First-principles data

With r²SCAN+rVV10, we obtain for trigonal trimagnesium diarsenide a V/N of 21.0 Å³/atom. Experiment gives Mg3As2 (Pn-3m) a volume of 22.70 Å³/atom (diffraction). With r2SCAN meta-GGA, we obtain for HfTiC2 [P4/mmm] a softest optical mode frequency at q = 0 (negative if unstable) of 219.2 cm⁻¹. With GW (G0W0@PBE), we obtain for gallium monoarsenide (GaAs) ((001) in-plane biaxial strain of -2%) a theoretical energy gap of 1.45 eV. In experiments on unstrained GaAs (ZnS type, F-43m), the band gap is 1.35 eV (298 K). Calculations on ZnCd3O4 [Pm-3m] with DFT (PBEsol) yield a bulk modulus K of 153 GPa. Calculations on orthorhombic stannous selenide [Pnma, No. 62] with r2SCAN meta-GGA yield a high-frequency dielectric constant ε∞ (r2SCAN) of 15.09. Experiment gives it an electronic permittivity of 16 (single crystal, along c, 295 K, far-infrared reflectance). Calculations on SmMnCoSiC [C2/m] (double counting: fixed, kelvin: 600) with PBEsol+DMFT at 600 K with a fixed double counting, paramagnetic (remark: 4f levels left out; 4f moments left out) yield a paramagnetic DMFT band gap of 0.0 eV, a DFT+DMFT mass enhancement factor of 2.2, a Sommerfeld parameter γ per f.u. in dynamical mean-field theory (DMFT) of 32.5 mJ/(mol K²), a largest persistent on-site moment along one axis in the paramagnetic DMFT solution of 1.1 Bohr magnetons and a highest DMFT-calculated instantaneous local moment along the quantization axis of 2.21 Bohr magnetons. Calculations on L12 Al₃Gd with r2SCAN meta-GGA yield a bulk modulus K of 80 GPa. Calculations on alpha-LiAlO2 [R-3m] (-3% uniaxial strain along [0001]) with DFT (PBEsol) yield a softest optical mode frequency at q = 0 (negative if unstable) of 285.9 cm⁻¹, a lattice thermal conductivity at 300 K, averaged over x, y and z of 26.83 W/(m K), a κ_lat ⊥ c at 300 K of 34.42 W/(m K), a lattice thermal conductivity parallel to c (300 K) of 11.65 W/(m K) and a mean phonon thermal conductivity κph at 300 K, excluding phonon-isotope scattering of 28.18 W/(m K). When unstrained LiAlO2 (P41212) is measured, the thermal conductivity is 13.5 W/(m K) (300 K, experimental value quoted from Ortiz et al.). With DFT (PBE), we obtain for wurtzite aluminium antimonide a hole eff. mass (directional harmonic avg.) of 0.194 mₑ. When AlSb (zincblende, F-43m) is measured, the hole mass is 0.4 m_e (300 K). With PBEsol with independent particles and HSE06's gap, at 589 nm, we obtain for caesium diuranate (Cs₂U₂O₇) [C2/m, No. 12] (gap: HSE06, wavelength: 589, thickness: 500) a refractive index at 589 nm (for photon energies below the direct gap) of 2.00 and a birefringence Δn at 589 nm for a photon energy below the direct gap of 0.114. With r2SCAN meta-GGA, we obtain for IrRu₃ [P-6m2, No. 187] a basal-plane resistivity scaling figure of merit (ρ0λ) of 5.094 10⁻¹⁶ Ω m² and a ρλ product along [001] of 5.813 10⁻¹⁶ Ω m². With r²SCAN+rVV10, we obtain for HfOSe [P4/nmm] a net magnetic moment μ of 0.00 μ_B/atom. Calculations on ZnCdS₂ [I-42d, No. 122] with r²SCAN+rVV10 yield a bulk modulus K of 72 GPa. With PET-MAD-S 1.6 (machine-learned potential), we obtain for NbZr₄C₃N₂ [Imm2, No. 44] a bulk modulus K of 236 GPa. Calculations on WTa₂CuS₆ [Cc, No. 9] with DFT (PBE) yield a formation energy per atom of -0.91 eV per atom. Calculations on MoWB [P3m1, No. 156] with PET-OMat-S (machine-learned potential) (remark: without LO-TO splitting) yield a highest optical phonon frequency at Γ of 680 cm⁻¹.